Simulation summary

At the r2SCAN+rVV10 level, the (01-1) Co(C₄H₆N₈)(N₃)₂ surface (#2) (HN₃ termination above CHN₃, from the bulk band edges) shows an E_vac − E_VBM of 5.03 eV.
At the hybrid DFT (HSE06) level, the (100) LiSrN surface (#131) (a half-occupied layer of Sr₂N termination above Li₂N, from the bulk band edges) shows an E_vac − E_VBM of 2.19 eV.
At the DFT (r2SCAN) level, the (100) surface of Dy2(SeO4)3 (Pbcn) (remark: 4f levels left out) shows an E_vac − E_VBM of 7.84 eV.
According to r2SCAN+rVV10, the (100) surface of MgHg3Se4 (P-43m) (ending in half a plane of Hg over 2 Se, from the bulk band edges) has an E_vac − E_VBM of 5.64 eV.
At the DFT (r2SCAN) level, the (110) surface of MnSn2O6 (P42/mnm) shows an E_vac − E_VBM of 7.37 eV.
Measurements on WS2 (R3m) find a surface ionisation energy of 5.74 eV (film, 1 layer). According to hybrid DFT (HSE06), the (0001) WS₂ surface (#187) (S termination above W, S, S, W, S and S, from the bulk band edges) has an E_vac − E_VBM of 5.53 eV.